r2SCAN+rVV10 run on Cu2HgSiTe2Se2 (#42) finished: vib. entropy (50 K) = 61.6 J/(mol K), vib. entropy (100 K) = 138.4 J/(mol K), vib. entropy (200 K) = 250.4 J/(mol K), vib. entropy (298 K) = 323.2 J/(mol K), vib. entropy (600 K) = 458.4 J/(mol K), vib. entropy (1000 K) = 559.2 J/(mol K)
r²SCAN run on V3N2 (#167) finished: vib. entropy (50 K) = 1.5 J/(mol K), vib. entropy (100 K) = 12.5 J/(mol K), vib. entropy (200 K) = 46.5 J/(mol K), vib. entropy (298 K) = 79.0 J/(mol K), vib. entropy (600 K) = 152.5 J/(mol K), vib. entropy (1000 K) = 212.5 J/(mol K)
r2SCAN+rVV10 run on GeAsTe3 (#11) finished: vib. entropy (50 K) = 42.0 J/(mol K), vib. entropy (100 K) = 102.0 J/(mol K), vib. entropy (200 K) = 179.5 J/(mol K), vib. entropy (298 K) = 228.0 J/(mol K), vib. entropy (600 K) = 314.0 J/(mol K), vib. entropy (1000 K) = 377.5 J/(mol K)
r²SCAN run on Na3AuS2 (#167) finished: vib. entropy (50 K) = 27.0 J/(mol K), vib. entropy (100 K) = 77.4 J/(mol K), vib. entropy (200 K) = 158.4 J/(mol K), vib. entropy (298 K) = 212.4 J/(mol K), vib. entropy (600 K) = 313.8 J/(mol K), vib. entropy (1000 K) = 389.4 J/(mol K)
r²SCAN run on CdSb2O6 (P-31m) finished: vib. entropy (50 K) = 13.5 J/(mol K), vib. entropy (100 K) = 45.0 J/(mol K), vib. entropy (200 K) = 111.6 J/(mol K), vib. entropy (298 K) = 171.0 J/(mol K), vib. entropy (600 K) = 302.4 J/(mol K), vib. entropy (1000 K) = 411.3 J/(mol K)
r2SCAN+rVV10 run on Ag2MnGaSe4 (#82) finished: vib. entropy (50 K) = 66.4 J/(mol K), vib. entropy (100 K) = 144.8 J/(mol K), vib. entropy (200 K) = 258.4 J/(mol K), vib. entropy (298 K) = 332.8 J/(mol K), vib. entropy (600 K) = 468.8 J/(mol K), vib. entropy (1000 K) = 570.4 J/(mol K)
r²SCAN run on Y3Bi5O12 (#217) finished: vib. entropy (50 K) = 56 J/(mol K), vib. entropy (100 K) = 162 J/(mol K), vib. entropy (200 K) = 356 J/(mol K), vib. entropy (298 K) = 508 J/(mol K), vib. entropy (600 K) = 820 J/(mol K), vib. entropy (1000 K) = 1068 J/(mol K)
r2SCAN+rVV10 run on hexagonal Ge2Sb2Te5 (P-3m1) finished: vib. entropy (50 K) = 80.1 J/(mol K), vib. entropy (100 K) = 190.8 J/(mol K), vib. entropy (200 K) = 332.1 J/(mol K), vib. entropy (298 K) = 418.5 J/(mol K), vib. entropy (600 K) = 573.3 J/(mol K), vib. entropy (1000 K) = 687.6 J/(mol K); vs measured: standard entropy 378.86 J/(mol K) (layered tetradymite-like, 298 K, silver-saturated, extrapolated from 455-505 K, EMF of galvanic cells)
r2SCAN+rVV10 run on CuIn5Se8 (#216) finished: vib. entropy (50 K) = 85 J/(mol K), vib. entropy (100 K) = 224 J/(mol K), vib. entropy (200 K) = 428 J/(mol K), vib. entropy (298 K) = 560 J/(mol K), vib. entropy (600 K) = 799 J/(mol K), vib. entropy (1000 K) = 976 J/(mol K)
r²SCAN run on YbBi2O4Br (#123) finished: vib. entropy (50 K) = 28.8 J/(mol K), vib. entropy (100 K) = 80.0 J/(mol K), vib. entropy (200 K) = 164.8 J/(mol K), vib. entropy (298 K) = 228.8 J/(mol K), vib. entropy (600 K) = 356.0 J/(mol K), vib. entropy (1000 K) = 456.0 J/(mol K)
r2SCAN+rVV10 run on La2AgGaSe5 (#36) finished: vib. entropy (50 K) = 59.4 J/(mol K), vib. entropy (100 K) = 153.9 J/(mol K), vib. entropy (200 K) = 286.2 J/(mol K), vib. entropy (298 K) = 371.7 J/(mol K), vib. entropy (600 K) = 525.6 J/(mol K), vib. entropy (1000 K) = 639.0 J/(mol K)
r²SCAN run on Li4Al3Ge3O12Cl sodalite finished: vib. entropy (50 K) = 23 J/(mol K), vib. entropy (100 K) = 92 J/(mol K), vib. entropy (200 K) = 248 J/(mol K), vib. entropy (298 K) = 391 J/(mol K), vib. entropy (600 K) = 715 J/(mol K), vib. entropy (1000 K) = 989 J/(mol K)
r2SCAN+rVV10 run on Cs2Zn3S4 (Ibam) finished: vib. entropy (50 K) = 50.4 J/(mol K), vib. entropy (100 K) = 128.7 J/(mol K), vib. entropy (200 K) = 247.5 J/(mol K), vib. entropy (298 K) = 328.5 J/(mol K), vib. entropy (600 K) = 479.7 J/(mol K), vib. entropy (1000 K) = 593.1 J/(mol K)
r2SCAN+rVV10 run on Sr4SeS3 (#12) finished: vib. entropy (50 K) = 27.2 J/(mol K), vib. entropy (100 K) = 96.0 J/(mol K), vib. entropy (200 K) = 207.2 J/(mol K), vib. entropy (298 K) = 280.8 J/(mol K), vib. entropy (600 K) = 416.8 J/(mol K), vib. entropy (1000 K) = 518.4 J/(mol K)
r²SCAN run on Sr3SF3 (R-3) finished: vib. entropy (50 K) = 18.2 J/(mol K), vib. entropy (100 K) = 67.9 J/(mol K), vib. entropy (200 K) = 157.5 J/(mol K), vib. entropy (298 K) = 220.5 J/(mol K), vib. entropy (600 K) = 338.1 J/(mol K), vib. entropy (1000 K) = 426.3 J/(mol K)
r2SCAN+rVV10 run on Cd3SeS2 (#43) finished: vib. entropy (50 K) = 43.8 J/(mol K), vib. entropy (100 K) = 97.2 J/(mol K), vib. entropy (200 K) = 177.6 J/(mol K), vib. entropy (298 K) = 231.6 J/(mol K), vib. entropy (600 K) = 333.0 J/(mol K), vib. entropy (1000 K) = 408.6 J/(mol K)
r2SCAN+U run on Ca2AlWO6 (#14) finished: vib. entropy (50 K) = 7 J/(mol K), vib. entropy (100 K) = 36 J/(mol K), vib. entropy (200 K) = 112 J/(mol K), vib. entropy (298 K) = 179 J/(mol K), vib. entropy (600 K) = 328 J/(mol K), vib. entropy (1000 K) = 449 J/(mol K)
r²SCAN run on Mn2Ge (#194) finished: vib. entropy (50 K) = 9.0 J/(mol K), vib. entropy (100 K) = 32.4 J/(mol K), vib. entropy (200 K) = 72.6 J/(mol K), vib. entropy (298 K) = 99.9 J/(mol K), vib. entropy (600 K) = 150.6 J/(mol K), vib. entropy (1000 K) = 188.4 J/(mol K)
r²SCAN run on ZnGeAsP (#9) finished: vib. entropy (50 K) = 11.6 J/(mol K), vib. entropy (100 K) = 37.2 J/(mol K), vib. entropy (200 K) = 84.0 J/(mol K), vib. entropy (298 K) = 118.4 J/(mol K), vib. entropy (600 K) = 184.4 J/(mol K), vib. entropy (1000 K) = 234.4 J/(mol K)
r²SCAN run on SrHCl (#129) finished: vib. entropy (50 K) = 8.1 J/(mol K), vib. entropy (100 K) = 27.6 J/(mol K), vib. entropy (200 K) = 57.3 J/(mol K), vib. entropy (298 K) = 77.7 J/(mol K), vib. entropy (600 K) = 120.3 J/(mol K), vib. entropy (1000 K) = 156.0 J/(mol K)
r²SCAN run on M'-type YTaO4 finished: vib. entropy (50 K) = 6.6 J/(mol K), vib. entropy (100 K) = 27.0 J/(mol K), vib. entropy (200 K) = 73.8 J/(mol K), vib. entropy (298 K) = 114.6 J/(mol K), vib. entropy (600 K) = 203.4 J/(mol K), vib. entropy (1000 K) = 276.0 J/(mol K); vs measured: standard entropy 115.6 J/(mol K) (M' monoclinic, powder, 298 K, cryogenic heat capacity measurements)
r²SCAN run on Fe5Ga (#65) finished: vib. entropy (50 K) = 8.4 J/(mol K), vib. entropy (100 K) = 41.4 J/(mol K), vib. entropy (200 K) = 112.2 J/(mol K), vib. entropy (298 K) = 164.4 J/(mol K), vib. entropy (600 K) = 264.0 J/(mol K), vib. entropy (1000 K) = 339.6 J/(mol K)
r2SCAN+rVV10 run on beta-K2Te2 finished: vib. entropy (50 K) = 44.4 J/(mol K), vib. entropy (100 K) = 95.2 J/(mol K), vib. entropy (200 K) = 158.4 J/(mol K), vib. entropy (298 K) = 197.2 J/(mol K), vib. entropy (600 K) = 266.0 J/(mol K), vib. entropy (1000 K) = 316.8 J/(mol K)
r²SCAN run on YbBi2O4Cl (#123) finished: vib. entropy (50 K) = 24.0 J/(mol K), vib. entropy (100 K) = 72.0 J/(mol K), vib. entropy (200 K) = 155.2 J/(mol K), vib. entropy (298 K) = 218.4 J/(mol K), vib. entropy (600 K) = 345.6 J/(mol K), vib. entropy (1000 K) = 444.8 J/(mol K)